{"compound": "In4PbGe3Te4", "space_group": "Pm", "system": "+1.5% isotropic strain within the (001) plane", "method": "PET-OMat-S+D3(BJ) (machine-learned potential)", "cell volume per atom [Å3/atom]": 33}
{"compound": "MgSc2SiSe6", "space_group": "R-3", "method": "OFR2", "cell volume per atom [Å3/atom]": 22}
{"compound": "TaMn2In", "space_group": "P4/mmm", "method": "DFT (PBEsol)", "cell volume per atom [Å3/atom]": 15}
{"compound": "LaCoAgSi2", "space_group": "F222", "method": "r2SCAN meta-GGA", "cell volume per atom [Å3/atom]": 18}
{"compound": "half-Heusler MnIrSb", "space_group": "F-43m", "method": "r2SCAN meta-GGA", "cell volume per atom [Å3/atom]": 19}
{"compound": "BaPd2Zn3", "space_group": "Cmcm", "method": "r2SCAN meta-GGA", "cell volume per atom [Å3/atom]": 20}
{"compound": "NaCl2F", "space_group": "P4/mmm", "method": "LAK", "cell volume per atom [Å3/atom]": 20}
{"compound": "ScGaO3", "space_group": "P63cm", "method": "r2SCAN+rVV10", "cell volume per atom [Å3/atom]": 11}
{"compound": "PbSn3Te3Se", "space_group": "Amm2", "method": "HSE06 hybrid DFT", "cell volume per atom [Å3/atom]": 32}
{"compound": "Mo2ReS5Te", "space_group": "Cm", "method": "HSE06+D3(BJ)", "cell volume per atom [Å3/atom]": 18}
{"compound": "ScInZn2Rh2O8", "space_group": "C2/m", "method": "HSEsol", "cell volume per atom [Å3/atom]": 11}
{"compound": "DyNiSb2", "space_group": "P4/nmm", "method": "r2SCAN meta-GGA", "cell volume per atom [Å3/atom]": 22}
{"compound": "RbSmGeS4", "space_group": "P21/m", "method": "r2SCAN+rVV10", "cell volume per atom [Å3/atom]": 26}
{"compound": "Cd2PdCuP2", "space_group": "P-6m2", "method": "HSE06 hybrid DFT", "cell volume per atom [Å3/atom]": 18}
{"compound": "kesterite-type CZTS", "system": "-3% uniaxial strain parallel to [001]", "experiment": "unstrained Cu2ZnSnS4 (I-4): volume = 20.02 Å³/atom (293 K, diffraction)", "method": "PBEsol+D3(BJ)", "cell volume per atom [Å3/atom]": 19}
{"compound": "Ni4Cu5", "space_group": "I4/mmm", "method": "r2SCAN+rVV10", "cell volume per atom [Å3/atom]": 11}
{"compound": "Ti2AuC", "space_group": "P63/mmc", "method": "r2SCAN+SOC", "cell volume per atom [Å3/atom]": 14}
{"compound": "K3BaCoHf4O12", "space_group": "P3m1", "method": "r2SCAN+rVV10", "cell volume per atom [Å3/atom]": 14}
{"compound": "Li2Ti3Bi2Te2", "space_group": "P-3m1", "method": "r2SCAN meta-GGA", "cell volume per atom [Å3/atom]": 24}
{"compound": "zinc-blende ZnS", "space_group": "F-43m", "system": "+2% biaxial strain in the (110) plane", "experiment": "unstrained ZnS (F-43m): volume = 19.78 Å³/atom (diffraction)", "method": "DFT (PBEsol)", "cell volume per atom [Å3/atom]": 20}
{"compound": "BaSrZn2", "space_group": "P4/mmm", "method": "r2SCAN meta-GGA", "cell volume per atom [Å3/atom]": 32}
{"compound": "HfPtS4", "space_group": "P-3m1", "system": "+2% biaxial strain in the (0001) plane", "method": "HSE06+D3", "cell volume per atom [Å3/atom]": 21}
{"compound": "HfZr3STe7", "space_group": "P3m1", "system": "pressurized to 4.5 GPa", "method": "r2SCAN+D3(BJ)", "cell volume per atom [Å3/atom]": 26}
{"compound": "scheelite-type yttrium orthovanadate", "experiment": "YVO4 (I41/amd): volume = 13.28 Å³/atom (diffraction)", "method": "r2SCAN meta-GGA", "cell volume per atom [Å3/atom]": 12}